With AM05, we obtain for copper antimony ditelluride (CuSbTe2) (Pnma) (remark: doubtful: it includes the strain energy of another functional's geometry) a formation enthalpy of -0.04 eV atom⁻¹.
With DFT-PBEsol, we obtain for MgCo2In (P4/mmm) a formation enthalpy of 0.10 eV atom⁻¹.
Calculations on C7H5BrO2 (P2_1) with DFT (LDA) (remark: doubtful: it includes the strain energy of another functional's geometry) yield a formation enthalpy of -0.28 eV atom⁻¹.
With DFT (r2SCAN), we obtain for AlSi6 (C2/c) a formation enthalpy of 0.04 eV atom⁻¹.
Calculations on LaZr4Se8 (R-3m) with r²SCAN+rVV10 yield a formation enthalpy of -1.72 eV atom⁻¹.
Calculations on Ba2TiMnO6 (Fm-3m) with hybrid DFT (HSE06) (remark: not the ground state) yield a formation enthalpy of -2.70 eV atom⁻¹.
Calculations on grossular (Ca3Al2Si3O12) with DFT (r2SCAN) yield a formation enthalpy of -3.31 eV atom⁻¹. In experiments on it, the formation enthalpy is -6646 kJ/mol, or -3.4442 eV/atom (298 K).
With DFT-PBE, we obtain for beryllium bromide (BeBr2) (Ibam) a formation enthalpy of -1.04 eV atom⁻¹. Measurements on it find a formation enthalpy of -355.7 kJ/mol (powder, 298.15 K, evaluated thermochemical table).
With r²SCAN+U, we obtain for Ba2LaTi2O7 (I4/mmm) a formation enthalpy of -3.41 eV atom⁻¹.
With r²SCANh, we obtain for Ca2AuN (R-3m) a formation enthalpy of -0.88 eV atom⁻¹.
With vdW-DF-cx, we obtain for CuSnSbTe (R3m) (remark: doubtful: it includes the strain energy of another functional's geometry) a formation enthalpy of -0.01 eV atom⁻¹.
With DFT (r2SCAN), we obtain for KRb2Ag3O6 (C2/m) (67% unlike-species pairs, C2/m ordering) a formation enthalpy of -0.79 eV atom⁻¹.